{"compound": "w-boron nitride", "space_group": "P6₃mc", "system": "[11̄00], [0001] shear strain component = +3%", "method": "HSE03", "theoretical direct band gap [eV]": 9.628, "experiment": "BN (hexagonal (layered), P63/mmc): smallest direct gap 6.42 eV (film, 300 K, photocurrent excitation spectroscopy)"}
{"compound": "monoclinic Fe₂S₃ (iron sesquisulfide)", "space_group": "Cc", "method": "r2SCAN", "crystallographic density Dx [g/cm³]": 3.21, "energy above the convex hull of competing phases [meV/atom]": 72, "E_coh per atom [eV per atom]": 4.10, "experiment": "Fe2S3 (phase not stated): density 4.3 g/cm³ (293 K)"}